According to DFT-PBEsol, hexagonal MgYNi2 (space group P6_3/mmc) has a V/N of 16.7 Å^3/atom.
At the HISS level, triclinic WMo2 (space group P-1) (+3% biaxial strain in the (010) plane) shows a V/N of 16.0 Å^3/atom.
According to DFT-r2SCAN, rhombohedral Y3AuZn8 (space group R3m) has a V/N of 17.9 Å^3/atom.
According to DFT-r2SCAN, cubic MnNi2 (space group Fd-3m) (remark: not the ground state) has a V/N of 12.0 Å^3/atom.
At the DFT (LDA) level, orthorhombic PtNiCuRu (space group Pmmm) shows a V/N of 12.4 Å^3/atom.
According to DFT-r2SCAN, Ti3Nb3Ge4 (space group Amm2) has a V/N of 16.3 Å^3/atom.
According to r2SCAN+rVV10, tetragonal Ra4CaCl10 (space group I4/m) has a V/N of 32.7 Å^3/atom.
At the DFT-r2SCAN level, monoclinic CuRuO2 (space group P2_1/m) shows a V/N of 11.3 Å^3/atom.
At the DFT-r2SCAN level, Hf3LiAl2 (space group P4/mmm) shows a V/N of 19.0 Å^3/atom.
According to Stillinger-Weber (force field), trigonal ordered Cd0.5Hg0.5Se (space group P3m1) has a V/N of 27.9 Å^3/atom.
According to DFT-r2SCAN, orthorhombic Y4AlSi3 (space group Pmm2) has a V/N of 22.6 Å^3/atom.
According to DFT-r2SCAN, rhombohedral SrZnSbH (space group R-3m) has a V/N of 23.6 Å^3/atom.
At the MACE-MPA-0 (machine-learned potential) level, monoclinic Ni2AuAgPb4 (space group P2/m) shows a V/N of 22.8 Å^3/atom.
At the r2SCAN+rVV10 level, orthorhombic Sr2GeS4 (space group Ama2) shows a V/N of 25.4 Å^3/atom.
Experimentally, unstrained InAs (F-43m) has a volume of 27.79 Å³/atom (diffraction). According to DFT (LDA), wurtzite InAs (space group P63mc) (+1.6% biaxial strain in the (10-10) plane) has a V/N of 28.0 Å^3/atom.
As measured, InP (F-43m) has a volume of 25.41 Å³/atom (diffraction). According to CHGNet 0.3.0 (machine-learned potential), wurtzite indium monophosphide (space group P6_3mc) has a V/N of 26.4 Å^3/atom.
Experimentally, KBiSe2 (R-3m) has a volume of 30.22 Å³/atom (298 K, diffraction). At the revPBE+D3 level, rhombohedral KBiSe2 (space group R-3m) shows a V/N of 29.6 Å^3/atom.
At the DFT-HSE06 level, rhombohedral PbSi6C2Ge5 (space group R3m) shows a V/N of 19.2 Å^3/atom.
At the DFT-PBEsol level, orthorhombic Co4ZrTaSi4 (space group Cmmm) shows a V/N of 12.8 Å^3/atom.
According to r2SCAN+U+rVV10, triclinic CuFeCl5 (space group P-1) has a V/N of 24.1 Å^3/atom.
At the r2SCAN+rVV10 level, monoclinic K2Zr(C2O4)3·2H2O (space group C2/c) shows a V/N of 12.7 Å^3/atom.
At the DFT-r2SCAN level, orthorhombic Ag2Au2Zn7 (space group Imm2) shows a V/N of 15.7 Å^3/atom.
Experimentally, YTe (Fm-3m) has a volume of 28.57 Å³/atom (diffraction). At the rev-vdW-DF2 level, rock-salt yttrium monotelluride (space group Fm-3m) shows a V/N of 29.2 Å^3/atom.
At the OFR2 level, tetragonal CoPdPt2N (space group P4/mmm) shows a V/N of 12.9 Å^3/atom.
At the DFT-r2SCAN level, rhombohedral LaHfN2 (space group R-3m) shows a V/N of 14.3 Å^3/atom.
According to r2SCAN+rVV10, monoclinic NdYI6 (space group C2) has a V/N of 44.0 Å^3/atom.
At the r2SCAN+U level, monoclinic K2CeInBr8 (space group P2/m) shows a V/N of 37.2 Å^3/atom.
In experiments on MnO (Fm-3m), the volume is 11.02 Å³/atom (diffraction). According to r2SCAN+D4, rock-salt manganous oxide (space group Fm-3m) has a V/N of 10.7 Å^3/atom.
In the lab, SrP (P-62m) shows a volume of 28.14 Å³/atom (diffraction). At the DFT-r2SCAN level, SrP (space group P63/mmc) (started as wurtzite) shows a V/N of 36.8 Å^3/atom.
At the DFT-r2SCAN level, hexagonal WZrGe2 (space group P-6m2) shows a V/N of 17.5 Å^3/atom.
According to r2SCAN+D3(BJ), triclinic HfPtS4 (space group P1) has a V/N of 20.7 Å^3/atom.
At the optPBE-vdW level, Hf3Zr3PtPd (space group R3) shows a V/N of 20.3 Å^3/atom.